First-principles data

compound	space group	case	theory	remark	result	measured
PdGeS3	C2/m	Cl on S's site, site 4i at 0.13 0 0.97	r2SCAN+rVV10 with HSE06 band edges	-	(+/0) defect level above the top of the valence band 1.77 eV; (+/0) defect level below the bottom of the conduction band 0.46 eV; (0/−) defect level above the top of the valence band 1.77 eV; (0/−) defect level below the bottom of the conduction band 0.45 eV	-
monoclinic Ca₃Pt₄Si₂	C2/m, monoclinic	(010) slab, 6.4 Å thick film	r2SCAN+SOC	-	surface energy σ 1.2 J/m^2	-
trigonal AsGaSe	P3̄m1, trigonal	-	r2SCAN+rVV10	-	E_form -0.4 eV per atom	-
tetragonal Co₄HfSi₂	P4₂/mnm, tetragonal	-	r²SCAN	-	D(E_F) with spin-orbit interaction 0.71 per eV per atom; cohesive energy including spin-orbit coupling 5.29 eV per atom	-
monoclinic C₄H₄CoN₂O₁₀V₄	P2₁/m, monoclinic	-	r2SCAN+rVV10 shifted to the HSE06 gap	-	optical absorption edge at 10 μm⁻¹ (direct transitions only) 1.67 eV; ideal solar cell efficiency for a 0.5 μm thick absorber with direct absorption only 29.0 %	-
orthorhombic CuO₅Si₂	Pnnm, orthorhombic	temperature: 300	r²SCAN	-	four-phonon contribution to the total scattering rate of heat-carrying phonons at 300 K (BTE, r2SCAN) 21.2 %; phonon MFP at 50% of cumulative κ_L at 300 K from the Boltzmann transport equation with r2SCAN 9.1 nm	-
ZrGeSb	P4/nmm	-	PET-OMAD-S (machine-learned potential)	-	cell volume per atom 21 Å³/atom	-
monoclinic Ba₂Nb₂O₇	C2/m, monoclinic	-	r²SCAN	-	hole effective mass at 13° from the a axis 2.6 m0; m_h at 13° to the (001) plane normal 3.1 m0; effective hole mass parallel to b 10 m0	-
monoclinic AsCdFe₂O₄	C2/c, monoclinic	-	r2SCAN+U	-	electric field gradient V_zz at Cd 8.54 ×10²¹ V/m²; EFG asymmetry parameter η at the Cd site 0.72; electric field gradient V_zz at As -32.4 ×10²¹ V/m²; EFG asymmetry parameter η at the As site 0.06; As quadrupolar coupling magnitude 243 MHz; highest nuclear quadrupole resonance frequency of arsenic 122 MHz	-
trigonal AlLaO₆Te	P3̄1c, trigonal	T = 600 K	r²SCAN	-	intragranular κ_lat along the a axis (grain size 100 nm) 3.6 W m⁻¹ K⁻¹; b-axis κ_ph within one 100 nm crystallite 3.6 W m⁻¹ K⁻¹; single-grain lattice thermal conductivity κ_l (c axis, 100 nm grain) 2.6 W m⁻¹ K⁻¹	-
tetragonal PdRh₂Si	P4/mmm, tetragonal	-	r²SCAN	-	electric field gradient V_zz at Si -1.54 ×10²¹ V/m²; EFG asymmetry parameter η at the Si site 0.00	-
triclinic C₁₂H₉NO₃	P1̄, triclinic	-	r2SCAN+rVV10	-	electric field gradient V_zz at N -2.60 ×10²¹ V/m²; EFG asymmetry parameter η at the N site 0.13; N quadrupolar coupling magnitude 1.29 MHz; highest nuclear quadrupole resonance frequency of nitrogen 1.01 MHz	-
tetragonal YSi₂(001)/GaSb(100) contact	-	-	r2SCAN+rVV10 with HSE06 band edges	this method failed a lab check: a barrier's change between two metals on one substrate	Schottky barrier height for electrons 0.592 eV; Schottky barrier height for holes 0.0226 eV	-
monoclinic C₁₀H₈Cl₄O₆Pb	C2/c, monoclinic	-	r2SCAN+rVV10	-	n-type DOS effective mass 4.1 m0; electron effective density of states (Nc) at 300 K 2.1e+20 per cm³; energy separation to the next conduction band 0.00 eV; hole effective mass 5.8 m0; valence band DOS mass 8.2 m0; effective density of states in the valence band at 300 K 5.9e+20 per cm³	-
SnGeO4	Cmmm	-	HSE	-	calculated smallest direct band-gap energy E_g,dir 2.97 eV	-
tetragonal Au₂Mn	I4/mmm, tetragonal	-	r²SCAN	-	calculated density 14.85 g/cm³; avg. NN distance r_NN 2.775 Å; lattice parameter along the a axis 3.383 Å; lattice parameter c 8.772 Å; avg. NN distance at the Au site (14 neighbors) 2.991 Å	density 15.33 g/cm³ (body-centred tetragonal, powder, Debye-Scherrer X-ray diffraction), a = 3.37 Å